First-principles data

hexagonal dirubidium disulfide [P6̄2m], O dopant on a S site, Wyck. 2e, frac. coords [0, 0, 0.32] | r2SCAN+rVV10 with HSE06 band edges | unpaired electrons (charge +1) 1 | unpaired electrons (charge 0) 0.00
monoclinic Si4 Ti1 W1 Zr2 [Pm], (001) plane strained biaxially by +0.75% | SCAN | density of states within about 0.2 eV of the Fermi level 0.492 states/eV per atom
Fe(110) (Im3̄m) grown on MgAl₂O₄(110) (Fd3̄m) | r2SCAN+rVV10 | shortest distance across 1.99 Å | interface dipole 1.28 eV
Gd2TiO5 [Pnma], at 600 K | r²SCAN | frequency below which heat is carried (50%) 49 cm-1 | frequency below which heat is carried (90%) 186 cm-1
monoclinic Ca1 Cr2 O6 [C2/m] | r2SCAN+U | bulk modulus 38 GPa
AsS2 [C2/m] | r2SCAN+rVV10 shifted to the HSE06 gap | refractive index at 589 nm (perpendicular to the ab plane) 3.15 | refractive index at 589 nm (along a) 4.75 | refractive index at 589 nm (along b) 5.37
NbFeSb [F-43m] | r2SCAN shifted to the HSE06 gap | refractive index at long wavelengths 4.28 | electronic permittivity 18.3 | refractive index at 589 nm 5.48 | onset of direct absorption at 1 per μm 2.15 eV | computed onset above band gap 0.89 eV | onset of direct absorption at 10 per μm 2.58 eV
cubic silicon(IV) sulfide [I2₁3] | r²SCAN | volume 28.6 Å³/atom [lab value: SiS2 (I-42d): volume 21.34 Å³/atom (diffraction)]
monoclinic Ho1 Na1 O12 P4 [P2₁/c] | r²SCAN | nearest neighbours (P–O) 1.48 Å | nearest neighbours (Ho–O) 2.29 Å | nearest neighbours (Na–O) 2.35 Å
CaRh5Sb2 [Immm] | r²SCAN | permittivity at 633 nm (ε1) -6.8 | permittivity at 633 nm (ε2) 24
triclinic Cd2 Cr3 O8 [P1̄] | r2SCAN+U | magnetic moment 0.46 μB/atom
rhombohedral Ba4 Cd1 O12 Re2 [R3m] | r²SCAN | distance to the next valence band 0.00 eV